formula; space group; system; functional; remark; result; lab value
monoclinic NiIr2Ge4; No. 12; -; r²SCAN; -; "imaginary dielectric function ε2 (interband only) at 0.5 eV 25; imaginary dielectric function ε2 (interband only) at 0.75 eV 22; imaginary dielectric function ε2 (interband only) at 1 eV 26; imaginary dielectric function ε2 (interband only) at 1.25 eV 22; imaginary dielectric function ε2 (interband only) at 1.5 eV 21; imaginary dielectric function ε2 (interband only) at 2 eV 20"; -
triclinic C5H16Cl2MgO9P2; No. 2; -; HSE06; -; "calculated lowest direct bandgap 6.28 eV; calculated band gap with SOC 6.26 eV"; -
Mg5Zn4Al4; I4/m; (101) surface, 7.6 Å film; LDA; doubtful: it includes the strain energy of another functional's geometry; surface energy σ 1.0 J m-2; -
orthorhombic Sr3Rh8B6; No. 69; -; r²SCAN; -; "λ 0.28; percentage of the electron-phonon coupling constant λ from the three lowest branches 7 %; superconducting transition temperature 0.00 K; superconducting critical temperature Tc (anisotropic calculation) 0.12 K; electronic specific heat coefficient γ including electron-phonon enhancement 14 mJ/(K² mol of formula units); sum of the spin-up and spin-down DOS at the Fermi energy 0.27 per eV per atom"; superconducting temperature 3.4 K
ZnGaAlO4; Imma; at 600 K; r²SCAN; -; "percentage ratio of third-order to harmonic forces under classical thermal sampling 19; percent of heat-carrying phonon scattering due to four-phonon processes 6; wave-like tunneling share of κL in percent 7"; -
Cs2NaBiCl6; Fm-3m; on the r2SCAN+rVV10 structure; HSE06 with spin-orbit coupling; -; calculated lowest direct bandgap 4.04 eV; -
tetragonal PdIn2; No. 140; (100) biaxial strain, ε = -0.8%; r²SCAN; -; wavenumber of the lowest-lying optical phonon at the Brillouin zone centre (negative if imaginary) 73.03 cm-1; -
rhombohedral Li3Ce3USe8; No. 166; -; r2SCAN+rVV10; -; "electron effective mass in the ab plane 4.2 m₀; me*[001] 42 m₀"; -
rhombohedral Sr2Mg2Al15; No. 166; -; r²SCAN; -; "reflectance dip wavelength 700 nm; R_min at the reflectivity dip 77 %"; -
monoclinic Sr2Pt2In; No. 15; pair of In_Pt and Pt_In antisite defects, charge: 0; r²SCAN; -; total energy change on exchanging the positions of two nearby atoms 1.37 eV; -
sphalerite-type CdTe; -; interstitial H (H_i); HSE06; -; "metastable (1−/0) thermodynamic transition level above the valence band edge 0.88 eV; metastable (1−/0) thermodynamic transition level below the conduction band edge 0.63 eV"; -
film of zirconium trisulfide (001) on NaErS2(10-14); -; -; r2SCAN+rVV10 with HSE06 band edges; 4f levels left out; "band offset VBM(ZrS3) − VBM(NaErS2) -0.94 eV; band offset CBM(ZrS3) − CBM(NaErS2) -2.11 eV"; -
PbGe3Si; Imm2; -1.5% uniaxial strain along [010]; r²SCAN; -; calculated band gap Eg 0.0 eV; -
(110) tetragonal W2Ga5 surface; No. 127; top layer 2 Ga (out of WGa2), then W (out of WGa2) and 2 Ga; r²SCAN; -; surface relaxation Δz of the outer Ga atoms (relative to the slab center, outward positive) 0.05 Å; -
K; Im-3m; +1% biaxial strain in the (001) plane; optPBE-vdW; -; "ab-plane ρ × λ 21.88 10⁻¹⁶ Ω m²; ρ0λ along c 21.91 10⁻¹⁶ Ω m²; E(ε) − E(0) 0.164 meV per atom; average in-plane stress (σxx + σyy)/2 (tensile > 0) 0.034 GPa"; -
triclinic YWN2; No. 2; -; r²SCAN; -; calculated band gap Eg 0.1 eV; -